Calculated properties

Q: What does r2SCAN give for AlB2-type tantalum diboride (space group P6/mmm, No. 191)?
A: The volume is 9.1 Å³/atom.
When it is measured, the volume is 8.81 Å³/atom (diffraction).

Task: estimate the MS1 result for InIrLaCa (space group Amm2, No. 38).
Answer: energy of formation -0.47 eV/atom